First-principles data

[r2SCAN meta-GGA] Ta6NbPt in Amm2: distance to the convex hull = 65 meV/atom, cohesive energy = 7.67 eV atom⁻¹, DOS(EF) = 0.81 per eV per atom, band-structure Sommerfeld coefficient γ_band = 15.28 mJ/(mol K²), crystal density = 16.31 g/cm3, formation energy per atom including spin-orbit coupling = -0.199 eV atom⁻¹
[r2SCAN meta-GGA] monoclinic FrInTl2 in P2_1/m: distance to the convex hull = 28 meV/atom, DOS(EF) = 0.49 per eV per atom, band-structure Sommerfeld coefficient γ_band = 4.64 mJ/(mol K²), crystal density = 8.04 g/cm3, formation energy per atom including spin-orbit coupling = -0.152 eV atom⁻¹
[r2SCAN meta-GGA] orthorhombic Pd3Ti2 in Cmcm: phonon contribution to the entropy (T = 50 K) = 19.5 J/(mol K), phonon contribution to the entropy (T = 100 K) = 62.0 J/(mol K), phonon contribution to the entropy (T = 200 K) = 131.0 J/(mol K), phonon contribution to the entropy (T = 298 K) = 177.0 J/(mol K), phonon contribution to the entropy (T = 600 K) = 261.5 J/(mol K), phonon contribution to the entropy (T = 1000 K) = 325.0 J/(mol K)
[r2SCAN+rVV10] tetragonal Br2Eu in P4/n: phonon contribution to the entropy (T = 50 K) = 27.6 J/(mol K), phonon contribution to the entropy (T = 100 K) = 65.4 J/(mol K), phonon contribution to the entropy (T = 200 K) = 113.1 J/(mol K), phonon contribution to the entropy (T = 298 K) = 141.9 J/(mol K), phonon contribution to the entropy (T = 600 K) = 193.8 J/(mol K), phonon contribution to the entropy (T = 1000 K) = 231.9 J/(mol K) [experimental value: standard entropy 168 J/(mol K) (tetragonal)]
[r2SCAN+rVV10] trigonal SSe2Sr3 in P-3m1: phonon contribution to the entropy (T = 50 K) = 25.8 J/(mol K), phonon contribution to the entropy (T = 100 K) = 84.0 J/(mol K), phonon contribution to the entropy (T = 200 K) = 171.0 J/(mol K), phonon contribution to the entropy (T = 298 K) = 227.4 J/(mol K), phonon contribution to the entropy (T = 600 K) = 330.0 J/(mol K), phonon contribution to the entropy (T = 1000 K) = 406.2 J/(mol K)
[r2SCAN+U] BiNiSbO6 in P42nm: heat capacity Cv at 50 K = 22.5 J/(mol K), heat capacity Cv at 100 K = 68.4 J/(mol K), heat capacity Cv at 200 K = 133.2 J/(mol K), heat capacity Cv at 298 K = 170.1 J/(mol K), heat capacity Cv at 600 K = 207.9 J/(mol K), heat capacity Cv at 1000 K = 217.8 J/(mol K)
[r2SCAN meta-GGA] tetragonal NiRuZr2 in P4/mmm: distance to the convex hull = 84 meV/atom, cohesive energy = 6.09 eV atom⁻¹, DOS(EF) = 0.51 per eV per atom, band-structure Sommerfeld coefficient γ_band = 4.76 mJ/(mol K²), crystal density = 8.41 g/cm3
[r2SCAN meta-GGA] tetragonal In3LaMg in I-4m2: distance to the convex hull = 36 meV/atom, cohesive energy = 3.03 eV atom⁻¹, DOS(EF) = 0.59 per eV per atom, band-structure Sommerfeld coefficient γ_band = 6.95 mJ/(mol K²), crystal density = 6.30 g/cm3
[r2SCAN meta-GGA] cubic Ir3K2O9 in I23: distance to the convex hull = 0.0 meV/atom, cohesive energy = 4.58 eV atom⁻¹, DOS(EF) = 0.23 per eV per atom, band-structure Sommerfeld coefficient γ_band = 7.6 mJ/(mol K²), crystal density = 6.41 g/cm3, formation energy per atom including spin-orbit coupling = -1.127 eV atom⁻¹
[r2SCAN meta-GGA] orthorhombic Co5MoTi6 in Cmmm: distance to the convex hull = 10 meV/atom, cohesive energy = 5.13 eV atom⁻¹, DOS(EF) = 0.50 per eV per atom, band-structure Sommerfeld coefficient γ_band = 14.0 mJ/(mol K²), crystal density = 6.86 g/cm3
[r2SCAN, harmonic] orthorhombic Ac2HgIn in Pmma: high-to-low edge ratio of the lowest-lying vibrational band gap at the r2SCAN level (1 if no gap opens) = 1, phonon zero-point energy computed with the r2SCAN functional = 11.1 meV/atom, S_vib(298 K, r2SCAN) = 235.2 J/(mol K)
[r2SCAN meta-GGA] trigonal In3Rh2 in P-3m1: distance to the convex hull = 19 meV/atom, cohesive energy = 4.08 eV atom⁻¹, DOS(EF) = 0.64 per eV per atom, band-structure Sommerfeld coefficient γ_band = 7.50 mJ/(mol K²), crystal density = 9.54 g/cm3
[PBEsol+DMFT] orthorhombic Co2V in Immm, in the unit cell of WCo2: Sommerfeld coefficient γ = 23.166 mJ/(mol K²)
[PET-OMAD-S (machine-learned potential)] ScInN2 in I41/amd: softest optical mode frequency at q = 0 (negative if unstable) = 144.2 cm-1, αV/3 (300 K) = 9.624 10⁻⁶/K, linear thermal expansivity normal to the c-axis at 300 K = 9.146 10⁻⁶/K, αc at 300 K = 10.58 10⁻⁶/K, macroscopic Grüneisen parameter at 300 K = 1.825, molar heat capacity at constant pressure and 300 K = 82.36 J/(mol K)
[r2SCAN meta-GGA] hexagonal Ga3Sc in P6_3/mmc: distance to the convex hull = 48 meV/atom, cohesive energy = 3.60 eV atom⁻¹, DOS(EF) = 0.31 per eV per atom, band-structure Sommerfeld coefficient γ_band = 2.88 mJ/(mol K²), crystal density = 6.16 g/cm3 [experimental value: Ga3Sc (Pm-3m): Sommerfeld coefficient 7.04 mJ/(mol K²) (below 8 K, from the heat capacity, on a single crystal)]
[PBEsol+DMFT] hexagonal Al3NiY3Zn2 in P-62m, [0001] axis strained uniaxially by -2%: Sommerfeld coefficient γ = 14.823 mJ/(mol K²)